DFT results

Task: estimate the r2SCAN with hybrid band edges result for amorphous Tm0.7Sr0.3O1.35 on GaN (remark: a learned potential made the glass; 4f levels left out).
Answer: hole barrier height 0.454 eV

Q: What does DD-RSH-CAM give for N vacancy in InAl7N8 in Cm (site 4b at 0.03 0.27 0.19) (remark: further charges may be stable)?
A: The (3+/2+) triple donor level above the valence band is 0.72 eV, the (3+/2+) triple donor level below the conduction band is 4.56 eV, the (2+/+) double donor level above the valence band is 0.96 eV, the (2+/+) double donor level below the conduction band is 4.32 eV, the (+/0) donor level above the valence band is 4.32 eV and the (+/0) donor level below the conduction band is 0.95 eV.

Q: What does GGA-PBEsol give for Sr2Cr3As2O2 in I-4m2 (-1% biaxial strain in the (001) plane)?
A: The D(E) averaged from about 0.2 eV below to about 0.2 eV above EF is 0.554 states/eV per atom, the near-EF spin polarization is 49.45 %, the max. atomic spin moment ms is 2.686 μB, the strain energy per atom is 1.717 meV per atom and the mean in-plane stress (negative in compression) is -1.380 GPa.
Measurements on unstrained Sr2Cr3As2O2 (I4/mmm) find an ordered moment of 3.34 μB (for Cr, neutron powder diffraction).

Task: estimate the PET-OMat-S (machine-learned potential) result for TaV₂C₃ in No. 129.
Answer: G_VRH 187.3 GPa, Hill-averaged Young's modulus 460.2 GPa, c11 528.5 GPa, c12 190.1 GPa, c13 130.8 GPa and c33 581.8 GPa